Simulation summary

cobaltous arsenate (Co3(AsO4)2) [P21/c, no. 14]; r²SCAN+U; band gap pressure coefficient: 11.2 meV/GPa; calculated band-gap deformation potential dE_g/d ln V: -1.10 eV; calculated direct band gap deformation potential ∂Eg,dir/∂ln V: -1.72 eV; logarithmic volume derivative of the magnetic moment: 0.04; bulk modulus: 97.9 GPa
Ca4InAl [C2/c]; DFT (r2SCAN); elastic modulus c44: 12.1 GPa; elastic modulus c55: 14.6 GPa; elastic modulus c66: 11.3 GPa; elastic modulus c15: 10.8 GPa; elastic modulus c25: 3.7 GPa; elastic modulus c35: 0.5 GPa
Rb2CdSiTe4 [I-42m, no. 121]; hybrid DFT (HSE06); calculated band-gap energy: 1.87 eV
Sc3Se2S [Immm]; DFT (r2SCAN); average volume per atom: 19.5 Å³ per atom
Ca5Ge3 [I4/mcm, no. 140]; DFT (r2SCAN); one-dimensional rms displacement of Ca atoms at 0 K: 0.056 angstrom; one-dimensional rms displacement of Ge atoms at 0 K: 0.046 angstrom
As2O3F4 [C2/c], (001) surface; DFT (r2SCAN); E_surf: 0.14 J/m^2
β-silver aluminum oxide; DFT (r2SCAN); formation energy: -2.11 eV atom⁻¹
C12H12Br2CdN2O2 [P-1]; r²SCAN+rVV10; in-plane electron mass: 1.9 m0; density of states effective mass for electrons: 2.6 m0; effective density of states in the conduction band at room temperature: 1.1e+20 cm^-3; CB1–CB2 separation: 1.48 eV; hole effective mass: 5.6 m0; mh* (∥ layers): 4.1 m0
LuSc2Co3C6 [C2, no. 5]; hybrid DFT (HSE06); calculated band-gap energy: 0.00 eV
diopside (calcium magnesium metasilicate), vacancy on the Ca sublattice (VCa); r²SCAN with HSE06 band edges; ZPL of the conduction-band-to-defect transition (initial charge state -1): 4.49 eV; Franck–Condon shift for electron capture at charge -1: 1.44 eV; average phonon energy ⟨ħω⟩ for electron trapping at a defect of charge -1: 85 meV; lower limit on the Huang–Rhys factor for electron capture by a center of charge -1: 16.9; classical ΔEb for nonradiative electron capture at charge -1: 1.62 eV; luminescence peak if a centre of charge -1 captures an electron radiatively: 3.05 eV
LuAlB4 [Cmmm]; r²SCAN+rVV10; average volume per atom: 9.7 Å³ per atom; vs lab value: volume = 9.88 Å³/atom (298 K, diffraction)
a-Zr-Cu (30 at.% Cu, balance Zr); DFT (r2SCAN) (remark: a learned potential made the glass); harmonic specific heat at 100 K: 0.218 J/(g K); harmonic specific heat at 150 K: 0.258 J/(g K); harmonic specific heat at 200 K: 0.275 J/(g K); harmonic specific heat at 250 K: 0.284 J/(g K); harmonic specific heat at room temperature: 0.289 J/(g K); harmonic specific heat at 400 K: 0.294 J/(g K)